DFT results

According to r2SCAN, Tm2Ru (space group I4/mcm) has a volumetric mass density of 10.64 g/cm3, an energy relative to the most stable decomposition products of 24 meV atom⁻¹ and an electronic density of states at the Fermi level N(E_F) of 0.51 per eV per atom.

According to r2SCAN, CsCl-type YPd has a mean Bader basin volume V_Bader of Y of 15.5 Å3 and a mean Bader basin volume V_Bader of Pd of 27.3 Å3.

At the HSE06+D3(BJ) level, a rhodium atom occupying a titanium lattice site (Rh_Ti) in ordered Zr0.5Ti0.5Se2 (space group P2/m) (with 25% rhodium) shows a density of states within about 0.4 eV of the Fermi energy of 0.176 states/eV per atom.

According to r2SCAN, the Mössbauer hyperfine parameters of 99Ru in Sc3Ru2Sn (space group P4/mmm) has a Ru IS vs. Ru metal of -0.15 mm/s, an electric quadrupole interaction parameter eQV_zz for ruthenium of 0.27 mm/s, an EFG V_zz (Ru) of 3.48 ×10²¹ V/m² and a ruthenium electric field gradient (EFG) asymmetry parameter of 0.00.

According to r²SCAN+rVV10, Bi(0001) on an AgI(111)B substrate (remark: this method failed a lab check: work of separation) has a work of interfacial separation of 0.365 J m-2.

At the r²SCAN+rVV10 level, a-Ge18P7Te75 (remark: a learned potential made the glass) shows a specific mass of 5.36 g/cm3.

According to r2SCAN, KNa11Rh6F36 (space group R3) (remark: the magnetic order is undecided) has a total magnetic moment per atom of 0.00 μ_B/atom.

According to r2SCAN, Sc2Ru6BC (space group Fm-3m) has a number of 3d electrons per scandium atom in filled states of 1.7, a centroid of the occupied Sc 3d PDOS (E_F = 0) of -1.86 eV, a number of 4d electrons per ruthenium atom in filled states of 7.2, a centroid of the occupied Ru 4d PDOS (E_F = 0) of -2.23 eV, a number of 2p electrons per boron atom in filled states of 2.5 and a centroid of the occupied B 2p PDOS (E_F = 0) of -3.94 eV.

At the r²SCAN+rVV10 level, a neutral sulfur vacancy (V_S) in ScSb3S6 (space group P2_1/m) (Wyckoff 2e, x = 0.11, y = 0.25, z = 0.43, sulfur-rich growth conditions) shows a ΔE_f of 1.50 eV.

At the r²SCAN+rVV10 level, KCdPaCl6 (space group P-31c) shows a Cd local moment of 0.34 μ_B and a Pa local moment of 1.05 μ_B.

According to r²SCAN+rVV10 with HSE06 band edges, SrCaSi(100) on InAs(110) has a hole barrier from SrCaSi into InAs of 0.26 eV and an electron barrier from InAs into SrCaSi of 0.81 eV.

At the r²SCAN+rVV10 level, the (10-12) surface of cinnabar (HgS) (space group P3221) (ending in S over Hg) shows an outward relaxation of surface S atoms relative to the slab center of 0.66 Å.

According to r2SCAN, Ba2Co5P4 (space group C2/m) has a total magnetic moment per atom of 0.00 μ_B/atom.

According to HSE06, ordered Ge0.7Si0.3 (space group R3m) (biaxial ε_∥ = +1.6%, (11-20) plane) has a calculated VBM–CBM gap of 0.81 eV.

According to HSE06, CsTlSe (space group P4/nmm) has a calculated VBM–CBM gap of 1.51 eV.

At the PBEsol level, CaCu2P4 (space group I4/mmm) shows a frequency of the lowest Γ-point optical mode (negative values denote imaginary frequencies) of 67.34 cm^-1.

According to r2SCAN, MgZrPd2Ga2 (space group P-3m1) has a Re ε_r at 633 nm wavelength of -0.99 and an imaginary part of the dielectric constant at a wavelength of 633 nm of 14.

At the r²SCAN with HSE06 band edges level, a lithium atom occupying a magnesium lattice site (Li_Mg) in SrMg2S3 (space group P-3m1) (growth conditions giving the lowest defect formation energy) (remark: further charges may be stable) shows an E_form (E_F at midgap) of -0.27 eV.

According to r²SCAN+rVV10, Pm-3m BaZrO3(100) on P63/mmc Ti(10-10) (remark: it rests on a soft mode; an idealized interface; this method failed its lab check) has a relaxed-ion inverse interface capacitance of -0.4 m²/F and an excess equivalent oxide thickness Δt_eq with ions relaxed in the field of -0.1 Å.

At the HSE06 level, the tin-phosphorus pair (Sn_Si–P_Si) in low quartz (silica) shows a total magnetic moment in charge state 0 of 1 μ_B.

At the PBEsol level, C40 molybdenum disilicide (biaxial ε_∥ = -1.2%, (10-10) plane) (remark: without LO-TO splitting) shows an ω_max(Γ) of 436 cm^-1. Measurements on unstrained MoSi2 (I4/mmm) find a highest zone-centre phonon of 440 cm⁻¹ (Raman scattering).

According to HSE06, ordered Sn0.5Ge0.5I2 (space group P2/m) has a calculated minimum direct band gap of 2.43 eV, a calculated band gap with SOC of 2.19 eV and a calculated direct band gap with SOC of 2.25 eV.

At the HSE06 level, the (100) surface of C10H8CoN8O2 (space group P-1) (ending in half a plane of O2H2 over half a plane of H, CNH2 (out of C2N2H2), half a plane of C, H, CN (out of C2N2H2), half a plane of H, H, half a plane of O2H2 and N, from the bulk band edges) shows a valence band maximum below the vacuum level of 6.44 eV.

At the HSE12s+SOC level, a sheet of In5Ga3Te2Se6 (space group Cm) (1 layer) shows a calculated smallest direct gap of 2.326 eV.